First-principles data

We ran r2SCAN on I4K2MoO14 (space group C2/c) and found that its theoretical band gap is 3.45 eV. When Ag4SbTe2 (space group C2) is calculated with HSE06, the theoretical band gap is 0.00 eV. When Na2PbNpBr8 (space group P2/m) is calculated with HSE06, the theoretical band gap is 1.71 eV. When Fe3Se4 (space group P-1) is calculated with HSE06, the theoretical band gap is 0.00 eV. In the lab, Fe3Se4 (C2/m) shows a band gap of 0 eV (metallic, no gap). When K4La3NpSe8 (space group R-3m) is calculated with HSE06, the theoretical band gap is 2.05 eV. When B4DyNi (space group I4/mmm) is calculated with r2SCAN (remark: 4f levels left out), the theoretical band gap is 0.00 eV. When Pd7Sn (space group Fm-3m) is calculated with HSE06, the theoretical band gap is 0.00 eV. We ran r²SCAN+rVV10 on SiSnTe3 (space group P-31m) (+1.5% biaxial strain parallel to (0001), zero out-of-plane strain) and found that its theoretical band gap is 0.00 eV.